Reported measurements

formula, source, conventional cell volume
"BPO4 (I-4, 12 atoms per cell, powder, 295 K, X-ray diffraction)", experimental, "125.4 Å³, or 10.45 Å³ per atom"
"C3H6O2 (P2/c, 44 atoms per cell, 208 K, diffraction)", experimental, "370.1 Å³, or 8.41 Å³ per atom"
"Cs2TiAg2S4 (P42/mcm, 18 atoms per cell, 153 K, X-ray diffraction)", experimental, "492.3 Å³, or 27.35 Å³ per atom"
"KO2 (α, I4/mmm, Z = 2)", experimental, "109 Å³, or 18.17 Å³ per atom"